Reported measurements

Q: What conventional cell volume has been measured for NiSe (P63/mmc, Z = 2, diffraction)?
A: 62 Å³.